Computed values

Task: estimate the GGA-PBEsol result for monoclinic Bi2ScAg2Li (space group C2/m, #12).
Answer: volume 21.6 Å³ per atom

Task: estimate the r²SCAN+rVV10 result for amorphous 60ZnO·20GeO2·20WO3 (remark: a learned potential made the glass; this method failed its lab check; its conductivities tend to be low).
Answer: Allen-Feldman thermal conductivity (100 K) 0.391 W/(m K), Allen-Feldman thermal conductivity (150 K) 0.494 W/(m K), Allen-Feldman thermal conductivity (200 K) 0.558 W/(m K), Allen-Feldman thermal conductivity (250 K) 0.602 W/(m K), Allen-Feldman thermal conductivity (400 K) 0.673 W/(m K) and Allen-Feldman thermal conductivity (500 K) 0.696 W/(m K)

Q: What does r²SCAN with spin–orbit coupling give for monoclinic molybdenum(VI) oxide (space group Pc, #7)?
A: The valence spin splitting is 0.00 meV, the conduction spin splitting is 0.00 meV and the conduction spin splitting coefficient α is 0.09 eV Å.

Task: estimate the r²SCAN result for Cs3KPdPtC4 (space group Cm).
Answer: density 4.66 g/cm³, energy above competing phases 14 meV/atom and cohesive energy 4.42 eV/atom

Q: What does RPA@r²SCAN give for YZrN2 (space group P4/mmm)?
A: The energy of formation is -1.85 eV per atom.

Task: estimate the r²SCAN result for rhombohedral Bi2ThGd (space group R-3m, #166).
Answer: largest atomic moment 7.11 μB, magnetisation 0.00 T, size of the spin polarisation at Fermi level 0.00 % and lead of parallel spins over the best other order -5 meV per magnetic atom

Task: estimate the HSE06 result for W3Fe5 (space group P4/mmm) (at 4.5 GPa).
Answer: lowest optical phonon at the zone centre (negative if imaginary) 65.92 cm⁻¹

Task: estimate the r²SCAN+U+rVV10 result for monoclinic N2H8MnSO4F3 (space group P2_1/c, #14).
Answer: energy above hull 1 meV/atom and density 2.30 g/cm³

Q: What does r²SCAN give for tetragonal Ca4AsS2Cl (space group I4/mmm, #139)?
A: The hole mass (harmonic mean over directions) is 0.563 m_e.

Q: What does r²SCAN+rVV10 with HSE06 band edges give for P6_3mc BeO (0001)A on a P6_3/mmc WS2 (0001) substrate?
A: The valence offset (film less substrate) is -2.11 eV and the conduction offset (film less substrate) is 5.98 eV.

Q: What does SevenNet-0+D3(BJ) (machine-learned potential) give for rhombohedral In7PAs6 (space group R3m, #160)?
A: The bulk modulus is 52 GPa.

Task: estimate the r²SCAN result for monoclinic Ta5InS8 (space group C2/m, #12).
Answer: mean Bader charge (In) 0.72 e, mean Bader charge (Ta) 1.65 e and mean Bader charge (S) -1.12 e

Q: What does r²SCAN give for HfTe3O8 (space group Ia-3)?
A: The energy of formation is -1.77 eV per atom.

Q: What does r²SCAN+rVV10 give for P6/mmm LaCu2(10-11) on F-43m ZnSe(110)?
A: The shortest distance across is 2.39 Å and the interface dipole is -1.41 eV.

Task: estimate the r²SCAN result for monoclinic NpSc2AuO8 (space group C2/m, #12).
Answer: electrons per atom (filled shells, Np 5f) 3.5, band centre from the valence band top (filled shells, Np 5f) -2.69 eV, electrons per atom (filled shells, O 2p) 4.7 and band centre from the valence band top (filled shells, O 2p) -2.76 eV

Task: estimate the PET-OMat-S (machine-learned potential) result for orthorhombic VBa2O3H (space group Immm, #71).
Answer: bulk modulus 91 GPa

Task: estimate the HSE06 result for Se-site N in rhombohedral Ga4CdAs4Se (space group R3m, #160).
Answer: transition level above valence band (0/-1) 0.04 eV and transition level below conduction band (0/-1) 1.07 eV

Q: What does r²SCAN give for monoclinic TeSeO4 (space group Cc, #9)?
A: The bulk over shear modulus is 1.57, the longitudinal sound speed is 3.70 km/s, the transverse sound speed is 2.17 km/s, the mean sound speed is 2.41 km/s, the Debye temperature is 286 K and the minimum lattice thermal conductivity is 0.71 W/(m K).

Q: What does r²SCAN+rVV10 give for the hexagonal SnGaSb(21-30) surface (space group P6_3mc, #186)?
A: The surface energy is 0.70 J/m².

Q: What does r²SCAN give for the 193Ir Mössbauer effect in orthorhombic Ga9Ir2Y3 (space group Immm, #71)?
A: The isomer shift against Ir metal (Ir) is -0.80 mm/s.

Task: estimate the r²SCAN result for (SF3)(BF4) (space group Pnma) (element: S, hole: whole).
Answer: distance of the first peak above the first inflection 0.4 eV

Task: estimate the HSE06 with spin–orbit coupling result for hole carriers in tetragonal SnZn2GeAs4 (space group I-4, #82).
Answer: highest power factor over relaxation time (300 K) 7.9 ×10¹⁰ W/(m K² s), highest power factor over relaxation time (600 K) 29 ×10¹⁰ W/(m K² s) and highest power factor over relaxation time (900 K) 56 ×10¹⁰ W/(m K² s)

Q: What does an estimate of Ce³⁺'s light (r²SCAN+U ΔSCF and a learned potential's force constants, scaled to measurement) give for monoclinic strontium aluminate (space group P2_1, #4)?
A: The estimated energy of Ce³⁺'s 5d-4f emission is 3.34 eV.

Q: What does r²SCAN give for tetragonal AlNi4Fe3 (space group I4/mmm, #139)?
A: The quadrupole coupling size (Al) is 1.20 MHz and the highest NQR line (Al) is 0.359 MHz.